{"formula": "Zr6Ir7Ga16", "sg": "Fm-3m", "xc": "r2SCAN meta-GGA", "remark": "has imaginary modes; without LO-TO splitting", "highest zone-center phonon frequency [cm-1]": 271}
{"formula": "TaTi3Si4", "sg": "Pmm2", "xc": "r2SCAN meta-GGA", "volume [Å³/atom]": 15.0}
{"formula": "ZrNiCu", "sg": "Cmcm", "xc": "r2SCAN meta-GGA", "elastic constant (C44) [GPa]": 44.2, "elastic constant (C55) [GPa]": 88.2, "elastic constant (C66) [GPa]": 69.2}
{"formula": "Pt2Nb4N3", "sg": "P63/mmc", "case": "no spin", "xc": "r2SCAN meta-GGA", "volume [Å³/atom]": 12.7}
{"formula": "EuCdPb", "sg": "P63mc", "xc": "r2SCAN meta-GGA", "field gradient Vzz (Eu) [×10²¹ V/m²]": -0.14, "field gradient's asymmetry (Eu)": 0.00, "quadrupole coupling size (Eu) [MHz]": 3.13, "highest NQR line (Eu) [MHz]": 0.938, "field gradient Vzz (Cd) [×10²¹ V/m²]": 4.59, "field gradient's asymmetry (Cd)": 0.00}
{"formula": "EuPd3S4", "sg": "Pm-3n", "xc": "r2SCAN meta-GGA", "plasma frequency [eV]": 2.08, "rms Fermi velocity [×10⁵ m/s]": 2.15, "resistivity times mean free path [×10⁻¹⁶ Ω m²]": 32.5, "spin polarisation of current [%]": -17}
{"formula": "2H-SiGe", "xc": "DFT (PBEsol)", "lowest optical phonon at the zone centre (negative if imaginary) [cm⁻¹]": 66.23}
{"formula": "LaAcCuSe4", "sg": "P21/m", "xc": "r2SCAN+rVV10", "volume [Å³/atom]": 25.6}
{"formula": "SrNiCuGe2", "sg": "I-4m2", "xc": "r2SCAN meta-GGA", "bulk modulus [GPa]": 81}
{"formula": "GdSi", "sg": "Pnma", "xc": "DFT (PBEsol)", "remark": "in its own antiferromagnetic order", "net magnetic moment [μB/atom]": 0.00, "expt.": "saturation moment per atom 3.65 μB (single crystal, in a saturating field, 4.2 K, pulsed-field magnetization up to 40 T)"}
{"formula": "NbRhIrZn", "sg": "I-4m2", "xc": "r2SCAN meta-GGA", "unscreened plasma energy of free electrons [eV]": 5.14, "least unscreened plasma energy over polarisations [eV]": 3.06, "lowest plasmon [eV]": 14.19, "sunlight absorbed by an opaque piece [%]": 43, "daylight through a 10 nm film [%]": 15, "width of hyperbolic range [eV]": 0.70}
{"formula": "CaBiO3", "sg": "C2/c", "xc": "r2SCAN meta-GGA", "mean Bader basin volume (Ca) [Å³]": 12.4, "mean Bader basin volume (Bi) [Å³]": 15.4, "mean Bader basin volume (O) [Å³]": 15.0}